First-principles data

We ran DFT (r2SCAN) on hexagonal Zr$_{3}$O (P6$_{3}$22, #182) ((0001) plane strained biaxially by -0.5%) and found that its V/N is 17.9 Å3/atom. Experiment gives unstrained Zr3O (R-3c) a volume of 17.83 Å³/atom (diffraction).
We ran r²SCAN+rVV10 on a-ZrHfO$_{x}$N$_{y}$ (Zr:Hf = 58:42, O:N = 70:30) (remark: a learned potential made the glass) and found that its Cahill-Watson-Pohl minimum thermal conductivity at T = 300 K is 1.0 W m⁻¹ K⁻¹, its high-temperature k$_{min}$ from the Cahill model is 1.1 W m⁻¹ K⁻¹, its compressional wave velocity is 5.43 km s⁻¹ and its transverse speed of sound is 2.84 km s⁻¹.
When orthorhombic YAu$_{6}$In (Pmm2, #25) is calculated with hybrid DFT (HSE06), the calculated band gap is 0.00 eV.
We ran DFT (r2SCAN) on cubic YAu$_{4}$Sb (F-43m, #216) and found that its reflectance at a wavelength of 450 nm is 56 %, its reflectance at a wavelength of 550 nm is 62 %, its reflectance at a wavelength of 633 nm is 59 % and its reflectance at a wavelength of 650 nm is 57 %.